Laboratory data

formula & method & unit-cell volume [Å³] \\
\hline
CoH4Cl2O2 (C2/m, Z = 2, 298 K, diffraction) & experiment & 220 \\
Sr5(PO4)3F (apatite, P63/m, 42 atoms per cell) & experiment & 594 \\